1. alpha-ThSi2(112): DFT-PBEsol γ_surf 1.08 J/m²
2. AgRbC2 (P4/mmm, #123): optB86b-vdW (remark: without LO-TO splitting) highest phonon wavenumber at q = 0 (without LO–TO splitting) 1969 cm-1; vs experiment: highest zone-centre phonon = 1961 cm⁻¹ (powder, Raman)
3. HfCr3Pt12 (P4/mmm): DFT (r2SCAN) cell volume per atom 15.2 Å³ per atom
4. Ce3IBr7 (P3m1, #156): r2SCAN+rVV10 Ce local moment 1.27 Bohr magnetons